Values from experiment

When NdTlS2 (R-3m, hexagonal axes, 12 atoms per cell, diffraction) is measured, the conventional cell volume is 328.1 Å³. Researchers measured Cs4Ni3F10 (Cmce, 68 atoms per cell, 293 K, diffraction) and found that its conventional cell volume is 1228 Å³. Researchers measured AgH2C3N3O2 (P21/c, 44 atoms per cell, 120 K, diffraction) and found that its conventional cell volume is 508.6 Å³. Researchers measured Mo5Si3 (D8m, I4/mcm, Z = 4) and found that its conventional cell volume is 447.9 Å³. When Ta5Si3 (D8_8, P63/mcm, 16 atoms per cell) is measured, the conventional cell volume is 252.7 Å³. When C12H8F2OS (P-1, 48 atoms per cell, 150 K, diffraction) is measured, the conventional cell volume is 496.3 Å³. Researchers measured Mg5Hg3 (Mn5Si3 type, P63/mcm, Z = 2) and found that its conventional cell volume is 350.4 Å³. When MnNd3AlS7 (P63, 24 atoms per cell) is measured, the conventional cell volume is 517.6 Å³. Researchers measured ZnTe (zinc blende, F-43m, Z = 4) and found that its conventional cell volume is 223.6 Å³. Researchers measured CuBiS2 (Pnma, Z = 4, diffraction) and found that its conventional cell volume is 345.8 Å³. When BaWO4 (H0_4 type, tetragonal, I41/a, Z = 4, X-ray diffraction) is measured, the conventional cell volume is 396.4 Å³. Researchers measured C9H5F3 (P-1, 34 atoms per cell, 183 K, diffraction) and found that its conventional cell volume is 355.2 Å³. Researchers measured CuAlTe2 (chalcopyrite, I-42d, 16 atoms per cell, 298 K) and found that its conventional cell volume is 418.1 Å³. Researchers measured H11C5SNO5 (P212121, 92 atoms per cell, 173 K, diffraction) and found that its conventional cell volume is 833 Å³. When Na2CaSiO4 (P213, 32 atoms per cell, X-ray diffraction) is measured, the conventional cell volume is 416.3 Å³. When BaSi2N2O2 (Pbcn, Z = 4, diffraction) is measured, the conventional cell volume is 371.6 Å³.